Calculated properties

crystal & symmetry & system & functional & remark & result & observed \\
\hline
CsLaS2 & R-3m & - & r2SCAN+rVV10 & - & atomic volume 32.3 Å³/atom & - \\
rhombohedral SiTiN2 & No. 166 & - & PBEsol & - & atomic volume 8.4 Å³/atom & - \\
scheelite-type ZnCaF4 & - & temperature: 300 & r²SCAN & - & largest principal value of the r2SCAN BTE lattice thermal conductivity tensor at room temperature 2.46 W/m·K; isotropic average of the lattice thermal conductivity tensor at room temperature without isotopic disorder (phonon Boltzmann equation, r2SCAN meta-GGA) 2.23 W/m·K; τ_4ph⁻¹/τ_tot⁻¹ for heat-carrying modes (r2SCAN-BTE, T = 300 K) 19 %; mean free path above which phonons carry half of the heat at room temperature (Boltzmann transport, r²SCAN) 4.3 nm & - \\
F–Si(O)–CH2–Si–F dimer at a strain of +2% & - & - & VASP (PBE, half hole) & - & shift in 2p binding energy of the Si atom on the right 1.27 eV & - \\
hexagonal SrLiIBr2 & No. 194 & - & r2SCAN, of the electrons alone, at long wavelengths & - & real part of the refractive index 1.760; birefringence δ 0.033 & - \\
orthorhombic CaSr3Sb2O & No. 71 & - & r²SCAN & - & ΔHf -1.85 eV per atom & - \\
rhombohedral sodium hexafluoroarsenate(V) & No. 146 & - & r2SCAN, of the electrons alone, at long wavelengths & - & real part of the refractive index 1.322; birefringence δ 0.001 & - \\
monoclinic CaP4 & No. 14 & - & r²SCAN & - & atomic volume 23.2 Å³/atom & - \\
orthorhombic sodium aluminum tetrafluoride & No. 30 & - & r2SCAN, of the electrons alone, at long wavelengths & - & real part of the refractive index 1.364; birefringence δ 0.011 & - \\
tetragonal FeBiO4 & No. 109 & - & r2SCAN+U & - & magnetization M 0.00 μ_B/atom & - \\
orthorhombic copper silver sulfide & No. 67 & - & HSE06 & - & calculated min. direct gap 1.84 eV & AgCuS (room-temperature orthorhombic (beta), Cmc21): band gap 1.25 eV (powder, 300 K, diffuse reflectance) \\
SrUO4 & Cmmm & - & HSE06 & - & calculated energy band gap 3.89 eV & - \\
trigonal Mg5SrP4 & No. 164 & - & HSE06 & - & calculated min. direct gap 2.68 eV & - \\
tetragonal PbScS2 & No. 123 & - & vdW-DF-cx & doubtful: it includes the strain energy of another functional's geometry & E_mix (ref. ScS and PbS, both Fm-3m) 300.2 meV atom⁻¹ & - \\
tetragonal Mn2CaBaGe2 & No. 129 & - & r²SCAN & - & magnetization M 0.00 μ_B/atom & - \\
rock-salt strontium sulphide & No. 225 & - & PBE & - & bulk modulus 49 GPa & bulk modulus 58 GPa \\
K2WSe4 & Pnma & - & r2SCAN+rVV10 & - & atomic volume 30.8 Å³/atom & - \\
monoclinic Hf3GeSi2N8 & No. 6 & - & GLLB-SC & - & average electron effective mass 0.41 m_0 & - \\
cubic Al2YLi & No. 216 & - & r²SCAN & - & ΔHf -0.21 eV per atom & - \\
CdAs & Pbca & (010) surface, 11.7 Å film & PBE+D3 & - & valence band maximum below the vacuum level 4.50 eV & - \\
orthorhombic Cu8KSe2 & No. 65 & - & PBEsol & - & minimum eigenvalue of the electron-phonon resistivity tensor ρe-ph at room temperature 14.71 uOhm cm; resistivity anisotropy ρ_max/ρ_min 7.63; ρph(77 K) from Ziman's resistivity formula 4.58 uOhm cm; phonon-limited TCR at room temperature 0.352 % per K; τ_Drude(300 K) 19.3 fs; DFT-PBEsol intraband plasma frequency 3.20 eV & - \\
orthorhombic tin diiodide & No. 62 & - & r2SCAN+rVV10 & - & wavenumber of the most intense Raman band 127 cm-1; Raman scattering efficiency of the strongest peak above 50 cm⁻¹ 5654.2 10⁻⁹ per cm and steradian; total Raman scattering efficiency above 50 cm⁻¹ (excluding LO modes) 13104.7 10⁻⁹ per cm and steradian; area fraction of the most intense Raman band among all bands above 50 cm⁻¹ (excluding longitudinal modes) 43 %; maximum zone-center phonon frequency without the nonanalytic correction 148 cm-1 & - \\
monoclinic NbSm6Na9O16 & No. 3 & - & HSE06 & - & crystal density 5.40 g/cc & - \\
cubic perovskite CsCdF3 & Pm-3m & - & PET-OMat-S (machine-learned potential) & - & atomic volume 19.0 Å³/atom & - \\